Calculated properties

crystal  space group  system  functional  remark  result  measured
Pt4AgBi  #216  -  r²SCAN  -  optical reflectivity R at 450 nm 54 %; optical reflectivity R at 550 nm 63 %; optical reflectivity R at 633 nm 65 %; optical reflectivity R at 650 nm 65 %  -
Pt2HfSi  #63  -  r²SCAN  metallic, and in good metals electrons carry most of the heat  B/G 2.53; longitudinal speed of sound 4.68 km/s; transverse sound velocity 2.38 km/s; average speed of sound 2.67 km/s; Debye temperature 316 K; lower limit of lattice thermal conductivity 0.83 W/(m K)  -
Mg2C3  #58  at 6 GPa  HSE  -  calculated minimum vertical band gap 3.555 eV; direction-averaged hole mass m_h (harmonic mean) 1.160 m₀; median photon energy hν for optical transitions 6.090 eV  -
melt-quenched amorphous SiBOxNy (Si:B = 67:33, O:N = 62:38)  -  -  r2SCAN+rVV10  a learned potential made the glass  isochoric specific heat capacity from harmonic phonons at 500 K 1.03 J/g·K; isochoric specific heat capacity from harmonic phonons at 600 K 1.12 J/g·K  -
LaYMo2C3  Cm  -  r²SCAN  -  real part of the dielectric constant at a wavelength of 633 nm 6.1; dielectric loss factor ε″ at 633 nm wavelength 13  -
PaPdCu4  F-43m  -  r²SCAN  -  N(E_F) 0.63 per eV per atom  -
C18H18CoN4O6  #2  -  r2SCAN+rVV10  -  elastic stiffness constant C45 -1.5 GPa; elastic stiffness constant C46 -2.7 GPa; elastic stiffness constant C56 1.4 GPa  -
MnP2  #58  -  r²SCAN  -  B_0 115 GPa  -
Sn6STe5  #164  -3% biaxial strain in the (10-10) plane  HSE  -  calculated E_g 0.00 eV  -
Rb2CoS2  #72  -  r²SCAN  -  mean-field ordering temperature 407 K; Weiss constant θ -392 K  -
ordered Ba2AuAs0.5P0.5  #10  -  PBEsol+D3  doubtful: it includes the strain energy of another functional's geometry  E_form -0.76 eV/atom  -
Ni7(TeO3)6Cl2  R-3  -  r2SCAN+U  -  energy above the convex hull 0.0 meV per atom; calculated density 5.22 g cm⁻³; energy of formation including the spin-orbit interaction -1.202 eV/atom  -
NbV2Mn3  #123  -  r²SCAN  -  CIELAB lightness 80; color coordinate a* 1; color parameter b* 5; chroma in the CIE L*a*b* colour space 5  -
melt-quenched amorphous Hf–O (33.3 at.% Hf and 66.7 at.% O)  -  F in an interstitial position  HSE  this method failed its lab check; a learned potential made the glass  standard deviation over sites of the 0/-1 transition level above the valence band edge 0.13 eV  -
ferroelectric LiTaO3  R3c  -  r2SCANh  without LO-TO splitting  highest Γ-point phonon frequency 932 cm^-1  -
CoIrNiSi6  #156  -  vdW-DF-cx  doubtful: it includes the strain energy of another functional's geometry  E_form -0.44 eV/atom  -
W3Se4Te2  Cm  at 4.5 GPa  LDA  -  N(E) within ~0.2 eV of E_F 0.450 states/eV per atom  -
AlSiO3  #162  +2% uniaxial strain along [1-100], other dimensions held  r²SCAN  -  direction-averaged hole mass m_h (harmonic mean) 0.846 m₀; strain-induced change in total energy 4.975 meV per atom; uniaxial stress (+ tensile, − compressive) 7.277 GPa  -
IrSn2  Fm-3m  -  HISS+SOC  -  mean atomic volume 20.9 Å³ per atom  volume 21.22 Å³/atom (diffraction)
Ca3(SO4)3·2H2O  #5  -  r²SCAN  -  number of 1s electrons per hydrogen atom in filled states 0.4; occupied H 1s band center relative to the valence band maximum -6.15 eV; number of 3p electrons per sulfur atom in filled states 1.2; occupied S 3p band center relative to the valence band maximum -5.94 eV; number of 2p electrons per oxygen atom in filled states 5.0; occupied O 2p band center relative to the valence band maximum -2.70 eV  -
FeCu  #67  -  r²SCAN  -  ⟨q_Bader⟩(Fe) 0.13 e; ⟨q_Bader⟩(Cu) -0.13 e  -
ZrNi2Al5  #139  -  r²SCAN  -  relative volume increase due to zero-point motion 0.61 % of volume; mean atomic volume V_at (T = 300 K) 14.64 Å³ per atom; density at 300 K 4.87 g cm⁻³; static bulk modulus 131 GPa; bulk modulus K at T = 0 K 128 GPa; bulk modulus K at T = 300 K 125 GPa  -
BP3N6  #14  -  r²SCAN  -  hole polaron coupling constant (Froehlich alpha) 2.44; mean longitudinal optical phonon energy 124 meV  -
Ca2In2O5  #46  -  r²SCAN  -  average electron effective mass 0.37 m₀  -
BaIn2  #74  spin-orbit: if heavy  r2SCAN with the coupling to phonons  -  r2SCAN electronic specific heat coefficient γ, including any spin-orbit correction 1.64 mJ/(mol K²)  -
Ca4CeN4  #12  at 300 K  r²SCAN  -  cubic force at classical thermal amplitudes (% of harmonic) 15; four-phonon scattering as a percentage of all scattering of heat-carrying phonons 6; percentage contribution of tunneling to thermal conductivity 8  -
CaAg6Sn2  #123  -  r2SCAN-L  -  mean atomic volume 21.8 Å³ per atom  -
Ge5S2Se2Te  R3m  -  PET-MAD-S 1.6 (machine-learned potential)  -  G_VRH 21.94 GPa; E_VRH 53.45 GPa; elastic constant C11 84.40 GPa; elastic constant C12 24.89 GPa; elastic constant C13 23.62 GPa; elastic constant C33 25.67 GPa  -
La4GaSb (100) surface  #15  8.2 Å film  r2SCAN+SOC  -  N(E) within ~0.2 eV of E_F 1.303 states/eV per atom  -
CaRuF6  #12  -  r2SCAN+rVV10  -  Weiss constant θ -2.8 K  -
BaZnGeSe4  #40  -  r2SCAN+rVV10  -  number of 5p electrons per barium atom in filled states 6.0; occupied Ba 5p band center relative to the valence band maximum -12.12 eV; number of 3d electrons per zinc atom in filled states 10; occupied Zn 3d band center relative to the valence band maximum -5.96 eV; number of 4s electrons per germanium atom in filled states 1.3; occupied Ge 4s band center relative to the valence band maximum -9.14 eV  -
MnGaB  #65  -  r²SCAN  -  number of 2p electrons per boron atom in filled states 2.7; band center ε_2p − E_F of occupied B states -5.61 eV  -